Simulation summary

KSrBiCl6 (#163); r²SCAN+rVV10 (remark: without LO-TO splitting); highest phonon wavenumber at q = 0 (without LO–TO splitting): 249 cm-1
HfP2 (#129); SevenNet-l3i5 (machine-learned potential) (remark: without LO-TO splitting); highest phonon wavenumber at q = 0 (without LO–TO splitting): 331 cm-1
10H-ZnS, (0001) in-plane biaxial strain of -2.4%; PBEsol (remark: without LO-TO splitting); highest phonon wavenumber at q = 0 (without LO–TO splitting): 352 cm-1; vs lab value: unstrained ZnS (F-43m): highest zone-centre phonon = 277.5 cm⁻¹ (16 K, Raman scattering)
Cu3Sn4 (#12); HSE06 (remark: without LO-TO splitting); highest phonon wavenumber at q = 0 (without LO–TO splitting): 182 cm-1